Crystal; Symmetry; Case; Theory; Atomic volume [Å^3/atom]; expt.
YbRhF6; Fm-3m; -; r²SCAN; 17.2; -
rhombohedral AcZnGeI; R-3m; -; r2SCAN+rVV10; 31.0; -
Na3TaF8; C2/c; -; r²SCAN; 12.2; volume 12.28 Å³/atom (153 K, diffraction)
hexagonal Ca4OCl6; P63mc; -; HSE06; 22.4; -
tetragonal LiCaBN2; I-4m2; -; HSE06; 16.2; -
trigonal TaSiC2; P3m1; -; r²SCAN; 12.3; -
GeSi7C2; R3m; -0.5% biaxial strain in the (11-20) plane; PBEsol; 16.1; -
cubic YInF6; Fm-3m; -; PBEsol; 19.0; -
orthorhombic In4PAs3; Amm2; -; GFN1-xTB (tight binding); 27.7; -
tetragonal CeCdAsN; P4/nmm; -; r²SCAN; 19.6; -
TiB12; Fm-3m; -; PET-OMat-S (machine-learned potential); 7.6; -
monoclinic LiNiF4; C2/m; -; r2SCAN+U; 10.1; -